RbPb2Br5 (I4/mcm) | revPBE | calculated energy gap: 3.1 eV [experimental value: optical gap 3.51 eV (tetragonal layered, powder, optical absorption spectroscopy)]